Simulation summary

Within r2SCAN, the monoclinic TiMo2NbC4 (010) surface [No. 12] (d_slab = 7.7 Å) is found to have a specific surface energy of 3.11 J m⁻².

Within BLYP, Reuss's bound, as under hydrostatic pressure, huntite-type yttrium aluminum borate is found to have a K0 of 171 GPa.

tetragonal GdLa2O4Cl [No. 123] was studied in HSE12s, where its effective mass of electrons equals 0.60 m_e.

Within r2SCAN+rVV10, tetragonal Cs2RbSr2Br7 [No. 139] is found to have a basal-plane hole effective mass of 4.2 m_e and a c-axis hole effective mass of 8.2 m_e.

Within r2SCAN+rVV10, 1T-ZrS2 [P-3m1] is found to have a sum of the 0 K compliance matrix elements S11 and S12 of 6.05 1/TPa, a s13(0 K) of -1.40 1/TPa and a s33(0 K) of 29.2 1/TPa.

Within r2SCAN+U, monoclinic BaMnAlF7 [No. 15] is found to have an average on-site IFC (Ba) of 94 N/m, an average on-site IFC (Mn) of 151 N/m, an average on-site IFC (Al) of 401 N/m and an average on-site IFC (F) of 126 N/m.

Within r2SCAN+rVV10, rhombohedral HfZr3S8 [No. 166] (temperature: 300 K) is found to have a 100 × F_cubic/F_harmonic at classical thermal displacements of 17, a percent 4-phonon contribution to τ⁻¹ of heat-carrying phonons of 9 and a percentage of lattice thermal conductivity from wave-like tunnelling of 3.

Within r2SCAN, NbPdP [Pnma] is found to have an average interband contribution to Im(ε) in the 800–2500 nm range of 39.

Within LDA, CaAg2Te2 [P-3m1] is found to have a formation enthalpy of -0.66 eV per atom.

Within r2SCAN, Mo2N [Pmm2] is found to have a G of 72.4 GPa, a modulus of elasticity in tension of 202 GPa, a Poisson's ratio ν of 0.40, a crystallographic density Dx of 9.52 g/cm³, a B of 320 GPa and a universal anisotropy index (5G_V/GR + KV/KR − 6) of 35. Experiment gives Mo2N (fcc, Fm-3m) a Young's modulus of 401 GPa (film, nanoindentation) and a density of 9.46 g/cm³. Experiment gives Mo2N (phase not stated) a bulk modulus of 301 GPa.

Within HSE06, Rb2CaMnI6 [R-3] is found to have a size of the largest magnetic moment inside any manganese atomic sphere of 4.63 Bohr magnetons.

Ba3Sc4O9 [R-3] was studied in GW (G0W0@r2SCAN), where its theoretical bandgap energy equals 5.63 eV.

triclinic RuP3O9 [No. 2] (temperature: 300 K) was studied in r2SCAN, where its phonon thermal conductivity along the a axis equals 6.6 W/mK, its κph ∥ b equals 5.1 W/mK and its κL,c equals 5.8 W/mK.

Within r2SCAN + spin-orbit coupling, monoclinic Ga2AlTe3 [No. 12] is found to have a r2SCAN band gap with spin-orbit coupling of 1.52 eV.

Within rMGGAC, tetragonal TlAlS2 [No. 119] is found to have a theoretical minimum direct band gap of 2.822 eV.

Within PET-OMAD-S (machine-learned potential), 3R-LaCuO2 (+1.2% equibiaxial strain in (0001)) (remark: without LO-TO splitting) is found to have a highest optical phonon frequency at Γ of 626 cm⁻¹. Experimentally, unstrained LaCuO2 (3-layer polytype, R-3m) has a highest zone-centre phonon of 652 cm⁻¹ (powder, Raman).